rock-salt EuSe: calculated and measured properties

LO phonon
- calculated, HSE06+D3: 185 cm⁻¹
- calculated, HSEsol: 178 cm⁻¹
- calculated, PBE0: 176 cm⁻¹
- calculated, DFT-HSE06: 175 cm⁻¹
- lab: 176 cm⁻¹ (cubic, 4.2 K, Raman scattering)
- lab: 182 cm⁻¹ (face centered cubic)

Volume
- calculated, DFT (LDA): 25.59 Å³/atom
- calculated, RPBE: 30 Å³/atom
- calculated, DFT-PBE: 28.5 Å³/atom
- calculated, HSE06+D3: 28.2 Å³/atom
- calculated, vdW-DF2: 31.15 Å³/atom
- calculated, B3LYP: 31.24 Å³/atom
- calculated, DFT-r2SCAN: 28.5 Å³/atom
- calculated, PBE+D3: 27.14 Å³/atom
- calculated, DFT-PBEsol: 26.5 Å³/atom
- calculated, r2SCAN+rVV10: 28.07 Å³/atom
- calculated, DFT-HSE06: 29.98 Å³/atom
- calculated, optB88-vdW: 28.16 Å³/atom
- calculated, PBE0: 29.98 Å³/atom
- calculated, revPBE: 29.59 Å³/atom
- lab: 29.66 Å³/atom (diffraction)

Bulk modulus
- calculated, B3LYP: 41 GPa
- calculated, vdW-DF2: 40.5 GPa
- calculated, vdW-DF3-opt2: 49.5 GPa
- calculated, r2SCAN+D4: 47.8 GPa
- calculated, DFT-r2SCAN: 46.4 GPa
- calculated, revPBE+D3: 47.9 GPa
- calculated, PBE0: 44 GPa
- calculated, r2SCAN+rVV10, Reuss's bound at 300 K: 46.8 GPa
- calculated, HSEsol: 47.8 GPa
- calculated, DFT-PBE: 43.4 GPa
- calculated, DFT (LDA): 57.5 GPa
- calculated, DFT-PBEsol: 50.8 GPa
- calculated, DFT-HSE06: 43.6 GPa
- calculated, BEEF-vdW: 37.6 GPa
- lab: 53 GPa (cubic)
- lab: 52 GPa (high-pressure compression)
- lab: 48 GPa (cubic)

C11
- calculated, LAK: 106 GPa
- calculated, PBE+D3: 136 GPa
- calculated, DFT-PBE: 113 GPa
- calculated, r2SCAN+D4: 126 GPa
- calculated, rVV10: 125 GPa
- calculated, optB88-vdW: 127 GPa
- calculated, revPBE: 98.8 GPa
- calculated, DFT (LDA): 159 GPa
- calculated, DFT-HSE06: 105 GPa
- calculated, DFT-PBEsol: 139 GPa
- calculated, DFT-r2SCAN: 121 GPa
- calculated, r2SCAN0: 112 GPa
- calculated, r2SCAN+D3: 131 GPa
- calculated, PBE0: 106 GPa
- lab: 116 GPa (cubic, 77 K)

Lattice constant a
- calculated, DFT-r2SCAN: 6.109 Å
- calculated, PBE+D3: 6.01 Å
- calculated, DFT-PBE: 6.097 Å
- calculated, HSE06+D3: 6.088 Å
- calculated, DFT-PBEsol: 5.963 Å
- calculated, rVV10: 6.113 Å
- calculated, DFT (LDA): 5.893 Å
- calculated, r2SCAN+rVV10: 6.078 Å
- calculated, PBE0: 6.213 Å
- calculated, DFT-HSE06: 6.213 Å
- calculated, r2SCAN+D3: 6.079 Å
- calculated, r2SCAN+D4: 6.098 Å
- calculated, vdW-DF3-opt2: 6.03 Å
- calculated, vdW-DF-cx: 6.002 Å
- lab: 6.195 Å
- lab: 6.194 Å

TO phonon
- calculated, revPBE: 123 cm⁻¹
- calculated, r2SCAN+D4: 137 cm⁻¹
- calculated, DFT-r2SCAN: 134 cm⁻¹
- calculated, BEEF-vdW: 120 cm⁻¹
- calculated, DFT-PBE: 133 cm⁻¹
- calculated, DFT-PBEsol: 150 cm⁻¹
- calculated, rVV10: 140 cm⁻¹
- calculated, PET-OMat, harmonic, on a structure that the potential relaxed and DFT didn't: 129 cm⁻¹
- calculated, BLYP: 114 cm⁻¹
- calculated, DFT-HSE06: 119 cm⁻¹
- calculated, AM05: 147 cm⁻¹
- calculated, r2SCAN+D3: 140 cm⁻¹
- calculated, DFT (LDA): 160 cm⁻¹
- calculated, PBE0: 120 cm⁻¹
- lab: 127.8 cm⁻¹ (cubic, 300 K, IR measurement)

Band gap
- calculated, BLYP: 0.00 eV
- calculated, DFT-PBEsol: 0.00 eV
- calculated, DFT-PBE: 0.00 eV
- calculated, DFT (LDA): 0.00 eV
- calculated, DFT-HSE06: 0.95 eV
- calculated, r2SCAN0: 2.47 eV
- calculated, DFT-r2SCAN: 0.00 eV
- calculated, RPBE: 0.00 eV
- calculated, HISS, on the r2SCAN+rVV10 structure: 1.06 eV
- calculated, AM05: 0.00 eV
- calculated, PBE0: 1.62 eV
- calculated, HSEsol: 0.61 eV
- calculated, BEEF-vdW: 0.00 eV
- calculated, TASK, on the r2SCAN+rVV10 structure: 0.00 eV
- lab: 1.8 eV (NaCl structure, 4f7 to 4f6(5d6s) gap)
- lab: 1.78 eV (optical gap, absorption edge)
- lab: 1.85 eV (optical gap, NaCl structure, 300 K, absorption edge, optical absorption)

C12
- calculated, vdW-DF-cx: 5.9 GPa
- calculated, DFT-r2SCAN: 9.3 GPa
- calculated, DFT-PBEsol: 6.9 GPa
- calculated, vdW-DF3-opt2: 6.7 GPa
- calculated, DFT (LDA): 6.9 GPa
- calculated, rev-vdW-DF2: 6.7 GPa
- calculated, HSE06+D3: 8.1 GPa
- calculated, AM05: 7.2 GPa
- calculated, PBE0: 12.9 GPa
- calculated, optB88-vdW: 8.2 GPa
- calculated, r2SCAN+D4: 8.6 GPa
- calculated, r2SCAN+D3: 8 GPa
- calculated, DFT-HSE06: 12.7 GPa
- calculated, DFT-PBE: 8.6 GPa
- lab: 12 GPa (cubic, 77 K)

Cohesive energy
- calculated, r2SCAN+rVV10: 4.9 eV/atom
- calculated, DFT-r2SCAN: 4.69 eV/atom
- calculated, DFT-PBE: 4.33 eV/atom
- lab: 861.8 kJ/mol, or 4.466 eV per atom (atomisation enthalpy at 298.15 K, weighted average of three measurements, Knudsen effusion mass spectrometry)

Formation energy
- calculated, r2SCAN+rVV10: -2.353 eV/atom
- calculated, revPBE+D3: -2.115 eV/atom
- calculated, DFT-PBE: -2.046 eV/atom
- calculated, r2SCAN+D4: -2.347 eV/atom
- calculated, DFT (LDA): -2.126 eV/atom
- calculated, PBE0: -2.262 eV/atom
- calculated, r2SCANh: -2.377 eV/atom
- calculated, r2SCAN0: -2.438 eV/atom
- calculated, DFT-r2SCAN: -2.331 eV/atom
- calculated, DFT-PBEsol: -2.086 eV/atom
- calculated, AM05: -2.039 eV/atom
- calculated, DFT-HSE06: -2.243 eV/atom
- calculated, optB88-vdW: -2.142 eV/atom
- calculated, B3LYP: -2.314 eV/atom
- lab: -392.5 kJ/mol, or -2.034 eV/atom (formation enthalpy)
- lab: -450.4 kJ/mol, or -2.334 eV/atom (formation enthalpy, 298.15 K, derived from mean atomisation enthalpy, Knudsen effusion mass spectrometry)
- lab: -450.4 kJ/mol, or -2.334 eV/atom (formation enthalpy, 298 K)